First-principles data

## cubic Na<sub>2</sub>S
revPBE+D3 results
second-order elastic constant C<sub>33</sub>: 56.2 GPa
second-order elastic constant C<sub>44</sub>: 18.9 GPa
second-order elastic constant C<sub>66</sub>: 18.9 GPa
lab value: C44 = 21.3 GPa (antifluorite)

## AlHf<sub>4</sub>N<sub>2</sub>Te (P-6m2)
PBEsol results
second-order elastic constant C<sub>33</sub>: 272.5 GPa
second-order elastic constant C<sub>44</sub>: 111.6 GPa
VRH Poisson's ratio: 0.252
longitudinal sound speed in the polycrystalline material: 4.966 km/s
shear sound speed (polycrystalline): 2.858 km/s
Debye characteristic temperature from elastic data: 375.2 K

## Fe<sub>5</sub>Tb<sub>3</sub>O<sub>12</sub> (Ia-3d)
HSE06+D3 results
second-order elastic constant C<sub>33</sub>: 287 GPa
second-order elastic constant C<sub>44</sub>: 79.6 GPa
second-order elastic constant C<sub>66</sub>: 79.6 GPa

## ZnRb<sub>2</sub>F<sub>2</sub>I<sub>2</sub> (I4/mmm)
PBEsol results
second-order elastic constant C<sub>33</sub>: 21.13 GPa
second-order elastic constant C<sub>44</sub>: 2.84 GPa
VRH Poisson's ratio: 0.310

## tetragonal ZnF<sub>2</sub>
HSE06+D3 results
second-order elastic constant C<sub>33</sub>: 204 GPa
second-order elastic constant C<sub>44</sub>: 38.5 GPa
second-order elastic constant C<sub>66</sub>: 87.3 GPa
lab value: C33 = 192.2 GPa, C44 = 39.5 GPa, C66 = 80.7 GPa

## LaSc2In3 (P4/mmm)
r²SCAN results
second-order elastic constant C<sub>33</sub>: 89.24 GPa
second-order elastic constant C<sub>44</sub>: 53.44 GPa
VRH Poisson's ratio: 0.319

## rock-salt AgBr (Fm-3m)
HSE06+D3 results
second-order elastic constant C<sub>33</sub>: 76.7 GPa
second-order elastic constant C<sub>44</sub>: 7.4 GPa
second-order elastic constant C<sub>66</sub>: 7.4 GPa
lab value: C44 = 7.2 GPa (single crystal, 293 K, ultrasonic)

## Zn<sub>2</sub>Au<sub>2</sub>LaMg (C2/m)
PBEsol results
remark: doubtful: it relaxed to a cell whose proportions differ from the given one's by over 8%
second-order elastic constant C<sub>33</sub>: 101.6 GPa
second-order elastic constant C<sub>44</sub>: 6.19 GPa
VRH Poisson's ratio: 0.406

## BeAg2I4 (I-42m)
GFN1-xTB (tight binding) results
second-order elastic constant C<sub>33</sub>: 30.38 GPa
second-order elastic constant C<sub>44</sub>: 9.23 GPa
VRH Poisson's ratio: 0.315
longitudinal sound speed in the polycrystalline material: 2.250 km/s
shear sound speed (polycrystalline): 1.170 km/s
Debye characteristic temperature from elastic data: 118.8 K

## PtBaTe (P-6m2)
PBEsol results
second-order elastic constant C<sub>33</sub>: 76.51 GPa
second-order elastic constant C<sub>44</sub>: 28.05 GPa
VRH Poisson's ratio: 0.315
longitudinal sound speed in the polycrystalline material: 3.351 km/s
shear sound speed (polycrystalline): 1.740 km/s
Debye characteristic temperature from elastic data: 190.8 K

## Pt2AgCu3 (P4/mmm)
HSE06 results
second-order elastic constant C<sub>33</sub>: 157.7 GPa
second-order elastic constant C<sub>44</sub>: 87.73 GPa
VRH Poisson's ratio: 0.349
longitudinal sound speed in the polycrystalline material: 4.044 km/s
shear sound speed (polycrystalline): 1.945 km/s
Debye characteristic temperature from elastic data: 270.4 K

## Ga<sub>2</sub>ScMg (P4/mmm)
PBEsol results
second-order elastic constant C<sub>33</sub>: 144.9 GPa
second-order elastic constant C<sub>44</sub>: 63.18 GPa
intraband plasma frequency ω<sub>p</sub> (isotropic average): 5.366 eV
bare in-plane plasma frequency ω<sub>p</sub>,ab: 5.296 eV
unscreened plasma frequency along c: 5.502 eV
⟨ρλ⟩ (orientational average): 14.41 10⁻¹⁶ Ω m²